Simulation summary

crystal, space group, expt., method, result
MgF2, Pbcn, "bulk modulus 69 GPa (α-PbO2 type); MgF2 (P42/mnm): shear modulus 54.7 GPa (298 K, ultrasonic pulse superposition), Young's modulus 138 GPa (298 K), Poisson's ratio 0.28 (298 K), density 3.18 g/cm³ (Irtran 1)", DFT (r2SCAN), G-modulus 53.2 GPa; Young's modulus 136 GPa; transverse contraction ratio 0.28; mass per unit volume 3.22 g/cm3; bulk modulus under hydrostatic loading 101 GPa; elastic anisotropy (universal index) 0.44
TaNi4CuZn4, R-3m, -, DFT (r2SCAN), G-modulus 35 GPa; Young's modulus 97 GPa
ordered Mg0.2Zn0.8Ag, P4/mmm, -, DFT (r2SCAN), G-modulus 30 GPa; Young's modulus 81 GPa
Mn7Co, Im-3m, -, DFT (r2SCAN), G-modulus 58.2 GPa; Young's modulus 143 GPa; transverse contraction ratio 0.23; mass per unit volume 6.61 g/cm3; bulk modulus under hydrostatic loading 89.4 GPa; elastic anisotropy (universal index) 2.1
MgCuSn, F-43m, -, DFT (PBEsol), G-modulus 39 GPa; Young's modulus 100 GPa
Ga2Zn2Cu2Sc, C2/m, -, DFT (r2SCAN), G-modulus 30.8 GPa; Young's modulus 83.6 GPa; transverse contraction ratio 0.35; mass per unit volume 6.95 g/cm3; bulk modulus under hydrostatic loading 94.3 GPa; elastic anisotropy (universal index) 5.4
Ta3ScO9, P2_1/m, -, r2SCAN+rVV10, G-modulus 76 GPa; Young's modulus 196 GPa
Hf2Ba3O5S2, I4/mmm, -, DFT (r2SCAN), G-modulus 62.4 GPa; Young's modulus 154 GPa; transverse contraction ratio 0.24; mass per unit volume 6.91 g/cm3; bulk modulus under hydrostatic loading 93.2 GPa; elastic anisotropy (universal index) 0.86
C5H9NO6S, P-1, -, r2SCAN+rVV10, G-modulus 10.6 GPa; Young's modulus 26.3 GPa; transverse contraction ratio 0.24; mass per unit volume 1.71 g/cm3; bulk modulus under hydrostatic loading 13.7 GPa; elastic anisotropy (universal index) 3.1
CuCo2Gd2, Immm, -, DFT (r2SCAN), G-modulus 26 GPa; Young's modulus 71 GPa
La4Ge3S12, R3c, "density 4.29 g/cm³ (Ge3La4S12 type, directly measured density)", DFT (r2SCAN), G-modulus 20.6 GPa; Young's modulus 54.6 GPa; transverse contraction ratio 0.33; mass per unit volume 4.26 g/cm3; bulk modulus under hydrostatic loading 52.3 GPa; elastic anisotropy (universal index) 0.32
GaZnCa, C2/m, -, DFT (r2SCAN), G-modulus 40.6 GPa; Young's modulus 97.8 GPa; transverse contraction ratio 0.20; mass per unit volume 4.68 g/cm3; bulk modulus under hydrostatic loading 54.5 GPa; elastic anisotropy (universal index) 0.27